kyanite (Al₂SiO₅) [P1̄], temperature: 300
functional: HSE06
lattice thermal conductivity along the most conductive direction at room temperature from the Boltzmann transport equation with HSE06: 25.28 W/(m K)
κ_L,avg (300 K, isotopically pure, BTE, HSE06): 22.09 W/(m K)
4-phonon scattering normalised by total scattering for heat-transporting modes at room temperature (phonon Boltzmann equation, HSE06 hybrid DFT): 2.2 %
MFP below which phonons contribute 50% of κ_lat at room temperature (HSE06, BTE): 81.8 nm
BTE-calculated a-axis lattice thermal conductivity κ_L at room temperature at the HSE06 level: 20.44 W/(m K)
b-axis lattice thermal conductivity at room temperature (HSE06, phonon BTE): 22.85 W/(m K)
expt.: thermal conductivity = 12.3 W/(m K) (polycrystal, 308 K, steady-state)